crystal	space group	system	method	result	observed
tetragonal MgAl	P4/mmm	-	DFT (r2SCAN)	density 2.27 g/cm³; energy above competing phases 22 meV/atom; cohesive energy 2.65 eV/atom; states at Fermi level 0.38 per eV per atom	-
Ba3GeO	Pm-3m	-	DFT (r2SCAN)	net magnetic moment 0.00 μB per atom	-
monoclinic Ti₆P₂N	C2/m	-	DFT (r2SCAN)	formation energy -1.25 eV per atom	-
Ba2AsCl	I41/amd	-	hybrid DFT (HSE06)	theoretical band gap 1.08 eV	-
double perovskite lanthanum nickel manganite	P2₁/c	-	r2SCAN+U	largest atomic moment 2.73 μB; magnetisation 0.50 T; lead of parallel spins over the best other order 30 meV per magnetic atom	saturation moment per atom = 0.42 μB (polycrystal, magnetization at 5 K); La2NiMnO6 (double perovskite): ordered moment = 3 μB (ceramic, for Mn, neutron diffraction)
tetragonal TlBa₂TaO₆	I4/m	-	DFT (r2SCAN)	theoretical least direct gap 2.91 eV	-
trigonal Li₅BaF₇	P31c	-	DFT (r2SCAN)	density 3.55 g/cm³; energy above competing phases 65 meV/atom; cohesive energy 4.58 eV/atom	-
Pd4Au3Ag2In3	P-3m1	-	WC	theoretical band gap 0.00 eV	-
triclinic CsPbBiF₆	P1̄	no spin	DFT (r2SCAN)	formation energy -2.66 eV per atom	-
zinc selenide	-	+1% biaxial strain in the (110) plane	DFT-PBEsol	bulk modulus 62 GPa	unstrained ZnSe (F-43m): bulk modulus = 59 GPa (polycrystal, 298 K)
rhombohedral SrSn₂Sb₂	R3̄m	temperature: 300, doping: 20	DFT (r2SCAN)	complexity factor with 10²⁰ electrons per cm³ at 300 K 10.0; ratio of the best axis's peak power factor with electrons at 300 K to the worst axis's at that doping 3.1; complexity factor with 10²⁰ holes per cm³ at 300 K 1.6; two-signed Seebeck coefficient at 300 K 0 μV/K	-
orthorhombic ScHfW₂B₆	Amm2	-	DFT (r2SCAN)	density 10.93 g/cm³; cohesive energy 7.10 eV/atom; states at Fermi level 0.18 per eV per atom	-